First-principles data

According to DFT-r2SCAN, Ti3O [P6322] has a net spin moment of 0.00 Bohr magnetons per atom. At the DFT-PBEsol level, zinc-blende aluminum phosphide (-1% [001] uniaxial strain) shows a softest optical mode frequency at q = 0 (negative if unstable) of 434.2 cm^-1, a directionally averaged lattice thermal conductivity κ_L at 300 K of 85.15 W/mK, a lattice contribution to the thermal conductivity normal to the c axis at 300 K of 86.48 W/mK, a c-axis phonon thermal conductivity κ_ph at T = 300 K of 82.48 W/mK and an isotopically pure lattice thermal conductivity κ_pure at 300 K, averaged over x, y and z of 85.15 W/mK. When unstrained AlP (F-43m) is measured, the thermal conductivity is 0.9 W/(cm K) (300 K). When unstrained AlP (sphalerite, F-43m) is measured, the thermal conductivity is 92 W/(m K) (300 K). When unstrained AlP (zincblende, F-43m) is measured, the thermal conductivity is 0.9 W/(cm K). At the DFT-PBE level, the (0 0 1) face of ThCr2Si2-type KNi2Se2 (NSP calculation) shows a work function φ of 1.54 eV. At the DFT-PBEsol level, hcp yttrium [P63/mmc] (-0.75% (11-20) biaxial strain) shows an electron-phonon resistivity at 300 K of 50.0 micro-ohm cm. When unstrained Y (hcp, P63/mmc) is measured, the resistivity is 59.6 μΩ cm (298 K). According to r2SCAN+rVV10, wakefieldite (yttrium orthovanadate) has a mean atomic volume of 13.2 Å³ per atom. When it is measured, the volume is 13.28 Å³/atom (diffraction). According to DFT-PBE, a 2D form of zirconium ditelluride (ZrTe2) (bilayer, 0° twist, Te over deeper-lying Te) has a density of states within about 0.2 eV of the Fermi energy of 0.313 states/eV per atom. According to r2SCAN+rVV10, K2AgVS4 [C2/c] (no spin) has a density ρ of 2.99 g/cm³ and a crystal binding energy relative to isolated atoms of 3.89 eV/atom. At the DFT-HSE06 level, K6AsOBr [F-43m] shows a theoretical band-gap energy of 0.42 eV. According to DFT-r2SCAN, Mo3MnCo2B4 [Pmm2] has a density ρ of 8.45 g/cm³, a crystal binding energy relative to isolated atoms of 5.84 eV/atom and a density of states at the Fermi energy of 0.45 per eV per atom. According to r2SCANh, Sr2GaTaO6 [I4/m] has a theoretical E_g^dir of 5.51 eV, a density ρ of 7.12 g/cm³ and an energy relative to competing phases of -37 meV per atom. At the r2SCAN+rVV10 level, Bi2MgI2 [R-3m] shows a density ρ of 6.22 g/cm³, an energy relative to competing phases of 53 meV per atom and a crystal binding energy relative to isolated atoms of 2.64 eV/atom. According to r2SCAN+rVV10, CsHgSiTe3 [P-1] has a net spin moment of 0.00 Bohr magnetons per atom. At the r2SCAN+rVV10, harmonic level, MgH2SO4F2 [C2/c] shows a r2SCAN wavenumber of the lowest Γ-point optical phonon (negative when imaginary) of -22 cm^-1, a frequency of the top phonon branch at Γ at the r2SCAN level, ignoring LO-TO splitting of 2609 cm^-1, a DFT (r2SCAN) frequency of the lowest-lying period-doubling lattice mode (imaginary taken as negative) of -40 cm^-1, a frequency of the most unstable phonon mode from r2SCAN (negative, or 0 if all modes are stable) of -40 cm^-1 and a maximum phonon frequency (r2SCAN) of 2781 cm^-1. At the DFT-r2SCAN level, Ti2Ta2CuGe [F222] shows a mean atomic volume of 16.0 Å³ per atom. At the r2SCAN+rVV10 level, AlN [F-43m] shows a density ρ of 3.27 g/cm³, an energy relative to competing phases of 24 meV per atom and a crystal binding energy relative to isolated atoms of 5.92 eV/atom. Experiment gives AlN (2H, P63mc) a density of 3.26 g/cm³. Experiment gives AlN (P63mc) a cohesive energy of 5.76 eV per atom (heats of formation). According to DFT-HSE06, Y2In3N5 [Cmc21] has a theoretical band-gap energy of 2.24 eV.